Reported measurements

As measured, CaH12CO9 (C2/c, Z = 4, 253 K, diffraction) is found to have a conventional cell volume of 757.9 Å³.
As measured, Bi2Se3 (R-3m, hexagonal axes, Z = 3) is found to have a conventional cell volume of 424.4 Å³.
Pb7Cl2F12 (P-6, 21 atoms per cell, diffraction) was studied experimentally, and its conventional cell volume equals 363.7 Å³.
BaOs4Sb12 (Im-3, 34 atoms per cell, powder, X-ray diffraction) was studied experimentally, and its conventional cell volume equals 813.5 Å³.
As measured, Ca5(PO4)3F (fluorapatite, P63/m, Z = 2, single crystal, Czochralski-grown, about 5% CaF2 deficient) is found to have a conventional cell volume of 523.3 Å³.
C5H3ClNO2 (P-1, 24 atoms per cell, 150 K, diffraction) was studied experimentally, and its conventional cell volume equals 285.6 Å³.
As measured, Zn4B6SeO12 (I-43m, Z = 2, 240 K, diffraction) is found to have a conventional cell volume of 453.5 Å³.
As measured, AgI (P63mc, Z = 2, single crystal, 295 K, single-crystal X-ray diffraction) is found to have a conventional cell volume of 137.5 Å³.